Laboratory data

Experiment gives Sr2InSbO6 (cubic, Fm-3m, Z = 4) a cell volume of 528.7 Å³.
Experiments find that Lu2C3 (I-43d, 40 atoms per cell) has a cell volume of 518.7 Å³.
Experiments find that CO2 (cubic, CO2 type, Pa-3, Z = 4, 83 K) has a cell volume of 173.3 Å³.
Experiments find that MnAlNi2 (Fm-3m, Z = 4, powder, X-ray diffraction) has a cell volume of 196.9 Å³.
Experiment gives KCrF3 (tetragonal perovskite, I4/mcm, 20 atoms per cell, 298 K, synchrotron powder X-ray diffraction) a cell volume of 293.8 Å³.
Experiments find that P2W (C2/m, Z = 4, diffraction) has a cell volume of 175.2 Å³.
Experiments find that Pd7Se2 (P21/c, 18 atoms per cell, diffraction) has a cell volume of 278 Å³.
Experiment gives YH2 (β (fluorite), Fm-3m, 12 atoms per cell, 300 K) a cell volume of 141.4 Å³.
Experiment gives Pu2Ni17 (P63/mmc, 38 atoms per cell, diffraction) a cell volume of 476.7 Å³.
Experiments find that NaAlSiO4 (nepheline (β, hexagonal), P63, Z = 8) has a cell volume of 725.7 Å³.
Experiments find that SrI2 (Pbca, Z = 8, diffraction) has a cell volume of 988.4 Å³.
Experiments find that PtAs2 (sperrylite, pyrite type, Pa-3, Z = 4) has a cell volume of 207.5 Å³.